First-principles data

- RuSi3P3 [Cm]: DFT-r2SCAN density ρ 3.99 g/cm^3, E_hull (compound itself excluded from the hull) 116 meV/atom, E_coh per atom 4.68 eV atom⁻¹, DOS at E_F 0.57 per eV per atom
- LiLaOI2 [P4/nmm]: r²SCAN+D4 net spin moment 0.00 μ_B/atom
- bcc Nb, at 3 GPa: DFT-PBEsol e-ph coupling constant 1.372, electronic mean free path ℓ at 300 K 2.834 nm; vs experiment: Nb (Im-3m) at ambient pressure: electron–phonon coupling constant = 0.98 (tunnelling)
- wurtzite AlN [P63mc]: DFT-HSE06 theoretical smallest valence-to-conduction band separation at the same k-point 5.63 eV; vs experiment: band gap = 6.2 eV (2H, 300 K)
- Sr2GeS4 [P21/m]: r²SCAN+rVV10 ΔE_f -1.66 eV atom⁻¹
- CuCdSi3As5 [P1]: a calculation of effective masses (r²SCAN on HSE06's structure, without spin-orbit coupling) average hole effective mass 0.33 m_e, conduction-band density of states effective mass 0.37 m_e, m*_e along the lightest axis 0.13 m_e, effective electron mass m_n* in the direction of largest mass 0.68 m_e, splitting between the lowest and next conduction bands at the conduction band minimum 1.28 eV, hole DOS mass 0.56 m_e
- ZnBe4S5 [Cm]: DFT-r2SCAN theoretical smallest valence-to-conduction band separation at the same k-point 3.68 eV
- LiAs [P21/c]: DFT-r2SCAN hole effective mass in the heaviest direction 1.77 m_e, splitting between the top two valence bands at the VBM 0.34 eV, minimum interband spacing to the next-higher band over near-edge electron states 0.42 eV, minimum splitting between the top two valence bands near the VBM 0.00 eV, absolute CBM offset between spin channels 0.00 eV, energy separation between the VBM and the opposite-spin valence band edge 0.00 eV
- Be3As2 [I-42d]: diffusion Monte Carlo on cohesion (with LDA's fixed nodes) cohesive energy E_coh from diffusion quantum Monte Carlo 3.33 eV atom⁻¹
- zinc-blende InP [F-43m], at 6 GPa: DFT-PBEsol cell volume per atom 23.5 Å^3/atom; vs experiment: InP (F-43m) at ambient pressure: volume = 25.03 Å³/atom (diffraction)
- ThNCl [P4/nmm]: DFT-r2SCAN density ρ 7.98 g/cm^3, E_hull (compound itself excluded from the hull) -318 meV/atom, E_coh per atom 6.45 eV atom⁻¹
- cubic Co3O4: r²SCAN+U cell volume per atom 9.4 Å^3/atom; vs experiment: volume = 9.43 Å³/atom (296 K, diffraction)
- zinc blende GaAs, -3% biaxial strain in the (111) plane: DFT-PBEsol bulk modulus B_0 85 GPa; vs experiment: unstrained GaAs (F-43m): bulk modulus = 75.5 GPa (300 K, adiabatic)
- CdTe [P63/mmc]: LAK theoretical band gap 0.00 eV; vs experiment: CdTe (cubic, F-43m): band gap = 1.45 eV
- LaThN2Br [I4mm]: r²SCAN+rVV10 density ρ 7.12 g/cm^3, E_coh per atom 6.34 eV atom⁻¹
- ZrVN [P4/nmm]: DFT-PBE average DOS within approximately ±0.2 eV of the Fermi level 0.441 states/eV per atom